Simulation summary

* tetragonal Dy5SnSe4 (I4/m, no. 87): r2SCAN+rVV10 rigidity modulus 45 GPa, E-modulus 114 GPa
* monoclinic Ba8RhPt2Au (P2/m, no. 10): r²SCAN 46 component of the elastic stiffness tensor in Voigt notation 0.5 GPa
* orthorhombic YPd2Ga4 (Pnma, no. 62): r²SCAN volume 17.3 Å^3/atom
* monoclinic Sc6Te2Se (001) (C2/m, no. 12), terminated by Te over Sc: r²SCAN vacuum work function 3.33 eV
* tetragonal Mo8Cr (I4/mmm, no. 139), (001) biaxial strain, ε = +2%: PBEsol+SOC density of states within about 0.2 eV of the Fermi energy 0.673 states/eV per atom
* cubic ordered Cd0.75Zn0.25S (110) (P-43m, no. 215), terminated by S over 2 Cd, from the bulk band edges: r²SCAN surface electron affinity χ 4.51 eV
* tetragonal Fr2CsScF6 (I4/m, no. 87): r2SCAN+SOC volume 22.5 Å^3/atom
* cubic double perovskite Sr2NiIrO6: r2SCAN+U shifted to the HSE06 gap static refractive index n(0) 2.50, high-frequency dielectric constant 6.27, real part of the complex refractive index at 589 nm 3.11, energy at which direct absorption first reaches 1 per micrometre 2.12 eV, computed E_onset − Eg 0.31 eV, energy at which direct absorption first reaches 10 per micrometre 2.18 eV
* monoclinic Ba2CaAl2As4 (C2/m, no. 12): r2SCAN+rVV10 44 component of the elastic stiffness tensor in Voigt notation 22.1 GPa, 55 component of the elastic stiffness tensor in Voigt notation 26.8 GPa, 66 component of the elastic stiffness tensor in Voigt notation 31.8 GPa, 15 component of the elastic stiffness tensor in Voigt notation 1.0 GPa, 25 component of the elastic stiffness tensor in Voigt notation -0.3 GPa, 35 component of the elastic stiffness tensor in Voigt notation 6.9 GPa
* α-Mg2GeO4, native Ge interstitial (Ge_i): r2SCAN with HSE06 band edges ZPL of the conduction-band-to-defect transition (initial charge state +3) 3.55 eV, relaxation energy for electron capture in charge state +3 1.31 eV, average phonon energy ⟨ħω⟩ for electron trapping at a defect of charge +3 61 meV, lower bound to the Huang-Rhys S factor for electron capture at a centre in charge state +3 21.5, classical barrier for nonradiative electron capture in the +3 charge state 0.95 eV, vertical emission energy for radiative electron capture by the +3 state 2.23 eV
* triclinic CaBi2F12 (P-1, no. 2): r2SCAN+rVV10 effective mass of electrons at an angle of 8° to [101] 1.2 mₑ, effective electron mass at 8° to the b* axis 1.2 mₑ, effective mass of electrons at an angle of 28° to [10−1] 1.3 mₑ
* orthorhombic SiSe2 (Ibam, no. 72): RPBE (remark: it relaxed far from the starting structure) volume 48.0 Å^3/atom [measured: volume 28.25 Å³/atom (diffraction)]
* monoclinic TiWO5 (P21, no. 4): r2SCAN+rVV10 formation energy per atom -2.76 eV atom⁻¹
* tetragonal Tm4Si2O7S3 (I41/amd, no. 141): r²SCAN electron effective mass in the ab plane 1.6 mₑ, electron m* (∥ c) 0.92 mₑ
* yttrium iron garnet (Y3Fe5O12): DFT-LDA bulk modulus K 172 GPa [measured: bulk modulus 163.97 GPa (garnet, cubic, 293 K, adiabatic, from single-crystal elastic constants, ultrasonic pulse)]
* tetragonal ordered Hf0.5Zr0.5TaSi (I4mm, no. 107): r²SCAN volume 17.9 Å^3/atom
* triclinic C9H12OS5 (P-1, no. 2): HSE computed band gap Eg 2.96 eV
* monoclinic Tm3U2O10 (C2/m, no. 12): r2SCAN+U formation energy per atom -3.81 eV atom⁻¹
* CaFI on SnSe2: r2SCAN+rVV10 with HSE06 band edges (remark: this method failed a lab check: barrier for holes) valence-band edge of SnSe2 above that of CaFI 0.545 eV
* rock-salt SnSe (Fm-3m): r2SCAN+rVV10 L* 84, a* value -2, CIE 1976 b* coordinate -3, chroma C* 4
* monoclinic Ca8Ag2Al (C2/m, no. 12): r²SCAN reflectance at a wavelength of 450 nm 62 %, reflectance at a wavelength of 550 nm 69 %, reflectance at a wavelength of 633 nm 68 %, reflectance at a wavelength of 650 nm 68 %
* cubic ordered AgI0.25Cl0.75 (Pm-3m, no. 221): r²SCAN average high-frequency dielectric constant 4.960, directionally averaged long-wavelength refractive index 2.227, birefringence (ne − no) 0.000
* orthorhombic PtAg2H2 (Cmcm, no. 63): r2SCAN+rVV10 volume 12.0 Å^3/atom
* monoclinic CuCrHfS4 (P2, no. 3): r²SCAN 3d-projected electron count per Cu site in the occupied bands 9.7, normalized first moment of the occupied Cu 3d projected density of states about the VBM -1.84 eV, 3d-projected electron count per Cr site in the occupied bands 4.7, normalized first moment of the occupied Cr 3d projected density of states about the VBM -2.55 eV, 5d-projected electron count per Hf site in the occupied bands 2.7, 3p-projected electron count per S site in the occupied bands 4.7
* Zr2InN (P63/mmc), +2% biaxial strain in the (11-20) plane: PET-OMAD-S (machine-learned potential) lowest zone-center optical phonon frequency (negative if imaginary) 56.56 cm^-1
* amorphous Zr67N33: r²SCAN (remark: a learned potential made the glass; some cells are partly ordered) specific heat capacity in the harmonic approximation at 500 K 0.358 kJ/(kg K), specific heat capacity in the harmonic approximation at 600 K 0.364 kJ/(kg K)
* CaCo2(PO4)2 (C2/c): r2SCAN+U magnetic moment 0.23 μ_B/atom
* monoclinic KNb4Sb5O18 (Cm, no. 8): r2SCAN+rVV10 bulk modulus K 72 GPa
* cubic AuSnSb (F-43m, no. 216), neutral Sn on the Au site (SnAu), relative to the pure elements, supercell of 24 atoms: r²SCAN defect formation energy 0.96 eV
* rhombohedral Cu2RuCl6 (R-3, no. 148): r2SCAN+rVV10 ρ × λ (worst axis) 178 ×10⁻¹⁶ Ω m², degree of transport spin polarisation -100 %
* orthorhombic LiH2Cl (Amm2, no. 38): HSE computed direct band gap 7.86 eV, computed Eg (with SOC) 7.79 eV
* monoclinic La3Cu2Zn4 (C2/m, no. 12): HSE12 density of states within about 0.2 eV of the Fermi energy 0.609 states/eV per atom